{"compound": "(11-20)-oriented NaTaSeS surface", "space_group": "P63mc, no. 186", "method": "r2SCAN+rVV10", "surface energy [J/m²]": 1.06}
{"compound": "La2Ni4Al3", "space_group": "Cmce", "method": "DFT-r2SCAN", "reflectance (450 nm) [%]": 51, "reflectance (550 nm) [%]": 54, "reflectance (633 nm) [%]": 56, "reflectance (650 nm) [%]": 56}
{"compound": "Ba4Tl3InSb4", "space_group": "Cm, no. 8", "method": "DFT-r2SCAN", "lowest optical phonon at the zone centre (negative if imaginary) [cm⁻¹]": 39.02}
{"compound": "Rb2VCl3F", "space_group": "Immm, no. 71", "method": "DFT-PBEsol", "remark": "not the ground state", "bulk modulus [GPa]": 30}
{"compound": "Ca3Ga(BO3)3", "space_group": "R-3, no. 148", "method": "DFT-r2SCAN", "bulk modulus [GPa]": 102}
{"compound": "Fr2AgCmCl6", "space_group": "Fm-3m, no. 225", "method": "r2SCAN+rVV10", "net moment [μB per formula unit]": 7, "magnetisation [T]": 0.26}
{"compound": "Y3IrAl3Ge2", "space_group": "P-62m, no. 189", "method": "DFT-r2SCAN", "states at the Fermi level per eV per atom of its element (Y 4d)": 0.42, "states at the Fermi level per eV per atom of its element (Ir 5d)": 0.21, "states at the Fermi level per eV per atom of its element (Al 3p)": 0.13, "states at the Fermi level per eV per atom of its element (Ge 4s)": 0.009, "states at the Fermi level per eV per atom of its element (Ge 4p)": 0.067}
{"compound": "Cu2S", "space_group": "R-3m", "method": "r2SCAN shifted to the HSE06 gap", "theoretical onset above band gap [eV]": 0.08, "onset of direct absorption at 10 per μm [eV]": 2.16, "direct absorption at 589 nm [per μm]": 8.1, "efficiency of an ideal solar cell 0.5 μm thick by direct absorption [%]": 21.3}
{"compound": "C15H10Br2O", "space_group": "P-1", "method": "r2SCAN+rVV10", "mean Bader charge (C) [e]": -0.01, "mean Bader charge (O) [e]": -1.11, "mean Bader charge (Br) [e]": -0.09}
{"compound": "Fm-3m Au(110) on R-3 CaSnO3(01-12)", "method": "r2SCAN+rVV10", "remark": "this method failed a lab check: work of separation", "work of separation [J/m²]": 1.07}
{"compound": "indium gallium zinc oxide (ZnInGaO4)", "space_group": "R3m, no. 160", "system": "Nb substitutional on Zn", "method": "r2SCAN with HSE06 band edges", "remark": "further charges may be stable", "transition level above valence band (+3/+2) [eV]": 2.37}
{"compound": "o-MgB12C2", "system": "B vacancy, site 8h at 0 0.09 0.68, in the growth that favours it most", "method": "r2SCAN with HSE06 band edges", "formation energy with Fermi level in mid gap [eV]": 4.12}
{"compound": "Ga2SiTe", "space_group": "I-42d, no. 122", "method": "r2SCAN+rVV10", "rms displacement at 298 K (Ga, c) [Å]": 0.104, "rms displacement at 298 K (Ga, perpendicular to c) [Å]": 0.106, "rms displacement at 298 K (Si, c) [Å]": 0.094, "rms displacement at 298 K (Si, perpendicular to c) [Å]": 0.097, "rms displacement at 298 K (Te, c) [Å]": 0.095, "rms displacement at 298 K (Te, perpendicular to c) [Å]": 0.094}
{"compound": "WRu2Ni", "space_group": "P4/mmm, no. 123", "method": "r2SCAN+rVV10", "volume [Å³ per atom]": 13.2}
{"compound": "Zn3In2O4", "space_group": "P-3m1", "method": "DFT-r2SCAN", "energy above competing phases [meV/atom]": 13}
{"compound": "monoclinic bismuth oxide", "experiment": "volume = 16.51 Å³/atom (diffraction)", "method": "r2SCAN+rVV10", "volume [Å³ per atom]": 16.3}
{"compound": "HgBi2", "space_group": "P-3m1", "method": "r2SCAN+rVV10", "rms displacement along one axis at 298 K (Hg) [Å]": 0.158, "rms displacement along one axis at 298 K (Bi) [Å]": 0.138}
{"compound": "CaZrAs2", "space_group": "R3m, no. 160", "method": "DFT-r2SCAN", "nearest neighbours (Zr–As) [Å]": 2.74, "nearest neighbours (Ca–As) [Å]": 2.95}
{"compound": "CeNiSi", "space_group": "I41md, no. 109", "method": "DFT-r2SCAN", "unscreened plasma energy of free electrons [eV]": 2.00, "least unscreened plasma energy over polarisations [eV]": 1.49, "lowest plasmon [eV]": 14.59, "plasmonic quality −ε1/ε2 at 633 nm": 0.18, "sunlight absorbed by an opaque piece [%]": 43, "daylight through a 10 nm film [%]": 26}
{"compound": "post-titanite CaGe2O5", "system": "self-localized electron", "method": "DFT-r2SCAN", "remark": "no self-trapped carrier was found", "trapping energy [eV]": 0.00}
{"compound": "NbCrTe5", "space_group": "P21/m", "system": "(010) surface, 5.7 Å film", "method": "DFT-r2SCAN", "net magnetic moment [μB per atom]": 0.43}
{"compound": "RuIn3", "space_group": "P42/mnm, no. 136", "system": "+1.2% biaxial strain in the (110) plane", "method": "PET-OMat-S (machine-learned potential)", "energy relative to the unstrained cell [meV/atom]": 3.088, "mean in-plane stress, positive in tension [GPa]": 1.767}
{"compound": "SrTiO3/LaSc0.25Al0.75O3, (001) orientation, at the in-plane lattice constant of LaSc0.25Al0.75O3", "method": "a dielectric-dependent hybrid + SOC", "hole barrier from the first layer into the second [eV]": 0.225, "theoretical first layer's gap [eV]": 3.545, "theoretical second layer's gap [eV]": 5.934}
{"compound": "Dy3O4Br", "space_group": "Cmcm, no. 63", "method": "DFT-HSE06", "remark": "4f levels left out", "theoretical least direct gap [eV]": 5.67}
{"compound": "FeCoPtNi", "space_group": "Pmmm, no. 47", "system": "-1% biaxial strain in the (001) plane", "method": "EAM (force field)", "volume [Å³ per atom]": 11.7}
{"compound": "black orthorhombic cesium lead iodide", "system": "-0.8% uniaxial strain along [100]", "method": "DFT-HSE06", "theoretical band gap [eV]": 3.24}
{"compound": "Ca3CSe", "space_group": "Cm, no. 8", "method": "DFT-r2SCAN", "volume [Å³ per atom]": 28.7}
{"compound": "(001)-oriented alpha-manganese sulfate surface", "system": "terminated by a half layer of Mn over O, from the bulk band edges", "method": "DFT-HSE06", "surface ionization energy [eV]": 6.59}
{"compound": "In2AgAu3Sn3", "space_group": "P3m1, no. 156", "method": "rev-vdW-DF2", "remark": "doubtful: it includes the strain energy of another functional's geometry", "formation energy [eV per atom]": -0.11}
{"compound": "Ag2TeSe4", "space_group": "Pbam, no. 55", "method": "r2SCAN+rVV10", "interband ε2 (3 eV)": 13, "interband ε2 (5 eV)": 4.9}
{"compound": "Sm2MgS4", "space_group": "Fd-3m, no. 227", "method": "DFT-r2SCAN", "density [g/cm³]": 4.14, "energy above competing phases [meV/atom]": 60}
{"compound": "Ba4WSnO8", "space_group": "P4/mmm, no. 123", "method": "MACE-MPA-0 (machine-learned potential)", "remark": "without LO-TO splitting", "highest zone-center phonon frequency [cm⁻¹]": 558}